First-principles data

| Formula | Symmetry | Functional | Remark | Result | expt. |
|---|---|---|---|---|---|
| KNaPbCl6 | P-31c | r²SCAN+rVV10 | - | energy above the convex hull 37 meV/atom; cohesive energy 2.95 eV atom⁻¹; density 2.99 g/cm³; formation energy with SOC -1.482 eV atom⁻¹ | - |
| orthorhombic La$_3$Cd$_2$Sn$_2$ | Immm | vdW-DF | doubtful: it includes the strain energy of another functional's geometry | E$_{form}$ -0.53 eV atom⁻¹ | - |
| tetragonal silver gallium ditelluride (AgGaTe$_2$) | P$\bar{4}$m2 | r2SCAN | - | average volume per atom 30.7 Å3/atom | AgGaTe2 (I-42d): volume 29.51 Å³/atom (diffraction) |
| orthorhombic La$_2$ZrV$_2$N$_6$ | Ccce | r2SCAN | - | net magnetization 0.00 Bohr magnetons per atom | - |